crystal, symmetry, system, theory, remark, ω_max(Γ) [1/cm], observed
WP2O7, Pa-3, -, r2SCAN+U, has imaginary modes; without LO-TO splitting, 1308, -
AlScN2, "P4/mmm, No. 123", -0.8% biaxial strain in the (001) plane, PBEsol, without LO-TO splitting, 624, -
Ti2Se, "P6_3/mmc, No. 194", on the lattice of Zr2Se, PBEsol, without LO-TO splitting, 212, -
SnS2, "Fd-3m, No. 227", -, r2SCAN, without LO-TO splitting, 322, "SnS2 (P-3m1): highest zone-centre phonon = 339 cm⁻¹ (single crystal, room-temperature far-infrared reflectivity)"
NiAg2O2, "R-3m, No. 166", -, r2SCAN+U, without LO-TO splitting, 424, -
CuLuSi, "P6_3mc, No. 186", +2% biaxial strain in the (0001) plane, PET-OMat-S (machine-learned potential), without LO-TO splitting, 302, -
Sn2BaO3, "C2, No. 5", -, r2SCAN, without LO-TO splitting, 633, -
Ni8Pd, "I4/mmm, No. 139", -, EAM (force field), without LO-TO splitting, 278, -
Mg4S2SeTe, I-42m, -, r2SCAN, without LO-TO splitting, 318, -
ScZn2GaAl, Imm2, on the lattice of LaZn2GaAl, PET-OMat-S (machine-learned potential), without LO-TO splitting, 234, -
L12 Pd3Ti, -, -2.4% biaxial strain in the (111) plane, HSE06, without LO-TO splitting, 256, -
HfPt2Ni, P4/mmm, -, GAM, without LO-TO splitting, 205, -
ScYS3, "Pnma, No. 62", -, r2SCAN, without LO-TO splitting, 394, -
CoZr2Si2, "Immm, No. 71", on the lattice of Zr2PdSi2, MACE-MPA-0 (machine-learned potential), without LO-TO splitting, 280, -
CaF2-type NiSi2, -, -1.5% biaxial strain in the (110) plane, GFN1-xTB (tight binding), without LO-TO splitting, 220, -
rock salt InSe, -, -, PET-MAD-S 1.6 (machine-learned potential), without LO-TO splitting, 84, "InSe (γ (3R), R3m): highest zone-centre phonon = 225 cm⁻¹ (single crystal, A1 nonpolar mode, Raman scattering)"
SeP2O6F2, "P-3, No. 147", -, rVV10, without LO-TO splitting, 995, -
CoSrN3, "C2/m, No. 12", -, r2SCAN, without LO-TO splitting, 1935, -
SnCoNb, "F-43m, No. 216", -, HSE06, without LO-TO splitting, 261, -
AlYC, "Cmcm, No. 63", -, r2SCAN+rVV10, without LO-TO splitting, 607, -
ilmenite SnZnO3, -, +2.4% uniaxial strain along [0001], PET-MAD-S 1.6 (machine-learned potential), without LO-TO splitting, 622, -
CaGe2Te3, Immm, -, PET-OMat-S (machine-learned potential), without LO-TO splitting, 200, -
WH, "P6_3/mmc, No. 194", -3% biaxial strain in the (0001) plane, HSE06, without LO-TO splitting, 1122, -
HfOS, P213, -, r2SCAN, without LO-TO splitting, 597, -
Al3RhIr2, "Cmmm, No. 65", "+2% biaxial strain in the (001) plane, other dimensions held", r2SCAN, without LO-TO splitting, 340, -
Cu7Nb, "Fm-3m, No. 225", -, PET-OMat-S (machine-learned potential), without LO-TO splitting, 263, -
CaSr2BaO4, "Cmmm, No. 65", -, PBEsol, without LO-TO splitting, 427, -
Hf8CN, "Fm-3m, No. 225", on the lattice of Ti8CN, PBEsol, without LO-TO splitting, 777, -
CdB2SiO6, "R-3, No. 148", on the lattice of CdB2GeO6, PBEsol, without LO-TO splitting, 1189, -
IrSi, "P4/nmm, No. 129", -, LDA, without LO-TO splitting, 390, -
SmOF, "Pnma, No. 62", -, r2SCAN, without LO-TO splitting, 549, -
W3Ti, "Immm, No. 71", -, PBEsol, without LO-TO splitting, 302, -